DFT results

Within PBEsol+DMFT, Pt5Co2Sn (I4/mmm) (on the lattice of Ni5Co2Sn) is found to have an electronic heat capacity coefficient γ of 44.520 mJ/(mol K²).
Within r2SCAN+rVV10, MgBa2Sb2 (Ibam, No. 72) is found to have a vibrational entropy (50 K) of 44.0 J/(mol K), a vibrational entropy (100 K) of 102.0 J/(mol K), a vibrational entropy (200 K) of 177.5 J/(mol K), a vibrational entropy (298 K) of 225.0 J/(mol K), a vibrational entropy (600 K) of 311.0 J/(mol K) and a vibrational entropy (1000 K) of 374.5 J/(mol K).
CoVBaP2 (I-4m2, No. 119) (keeping the SrVCoP2 lattice) was studied in PBEsol+DMFT, where its electronic heat capacity coefficient γ equals 17.935 mJ/(mol K²).
Sr2AgP2O8 (C2/m, No. 12) was studied in r²SCAN, where its isochoric heat capacity (50 K) equals 52 J/(mol K), its isochoric heat capacity (100 K) equals 116 J/(mol K), its isochoric heat capacity (200 K) equals 186 J/(mol K), its isochoric heat capacity (298 K) equals 228 J/(mol K), its isochoric heat capacity (600 K) equals 287 J/(mol K) and its isochoric heat capacity (1000 K) equals 309 J/(mol K).
Ag2Y13 (P-1, No. 2) was studied in r²SCAN, where its energy above hull equals 78 meV/atom, its cohesive energy equals 3.96 eV/atom, its states at Fermi level equals 1.10 per eV per atom, its unenhanced Sommerfeld coefficient equals 38.7 mJ/(mol K²) and its density equals 4.95 g/cm³.
Within r²SCAN, Pt3Ta (P63/mmc, No. 194) is found to have an energy above hull of 27 meV/atom, a cohesive energy of 6.99 eV/atom, a states at Fermi level of 0.45 per eV per atom, an unenhanced Sommerfeld coefficient of 4.24 mJ/(mol K²), a density of 20.39 g/cm³ and a formation energy with spin-orbit coupling of -0.725 eV/atom.
When ZnCO3 (R-3c) is measured, the linear thermal expansion coefficient is 9.07 10⁻⁶/K (calcite type, in the basal plane, 298 K), the heat capacity is 79.7 J/(mol K) (298.15 K, evaluated table of thermochemical data) and the standard entropy is 82.4 J/(mol K) (298.15 K). smithsonite (zinc carbonate) (ZnCO3) was studied in GGA-PBEsol, where its lowest optical phonon at the zone centre (negative if imaginary) equals 150.5 cm⁻¹, its mean linear thermal expansion coefficient at 300 K equals 10.90 10⁻⁶/K, its mean Grüneisen parameter at 300 K equals 1.460, its heat capacity at constant pressure at 300 K equals 80.05 J/(mol K) and its entropy at 298.15 K equals 80.85 J/(mol K).
i-MAX Al3W4Sc2C3 was studied in r²SCAN, where its energy above hull equals 0.0 meV/atom, its cohesive energy equals 6.51 eV/atom, its states at Fermi level equals 0.52 per eV per atom, its unenhanced Sommerfeld coefficient equals 14.8 mJ/(mol K²), its density equals 9.23 g/cm³ and its formation energy with spin-orbit coupling equals -0.372 eV/atom.
HfZrNi4Si4 (Cmme) (2 + 2 superlattice) was studied in PBEsol+DMFT, where its electronic heat capacity coefficient γ equals 12.38 mJ/(mol K²).
Y2SbAs (P63/mmc) was studied in r2SCAN+rVV10, where its energy above hull equals 48 meV/atom, its cohesive energy equals 5.21 eV/atom, its states at Fermi level equals 0.14 per eV per atom, its unenhanced Sommerfeld coefficient equals 1.28 mJ/(mol K²), its density equals 5.71 g/cm³ and its formation energy with spin-orbit coupling equals -1.572 eV/atom.
a W2NiCoP4(10-10) slab (P-3m1, No. 164) (8.6 Å thick) was studied in PBEsol+DMFT, where its electronic heat capacity coefficient γ equals 10.328 mJ/(mol K²).
In the lab, BaO (Fm-3m) shows a standard entropy of 70.4 J/(mol K) (298 K), a heat capacity of 47.78 J/(mol K) and a highest zone-centre phonon of 146 cm⁻¹ (infrared TO mode). Within harmonic phonons in HSE06 (as a correction to r2SCAN's), rock-salt barium monoxide (BaO) (Fm-3m, No. 225) is found to have a vibrational entropy at 298 K by HSE06 of 73.0 J/(mol K), a harmonic heat capacity at 298 K by HSE06 of 47.0 J/(mol K), a ratio of the lowest phonon gap's upper edge to its lower (1 if there is no gap) by HSE06 of 1, a highest phonon at Γ without the LO shift by HSE06 of 96 cm⁻¹, a most imaginary phonon (negative, or 0 if there is none) by HSE06 of 0 cm⁻¹ and a lowest optical phonon at Γ (negative if imaginary) by HSE06 of 96 cm⁻¹.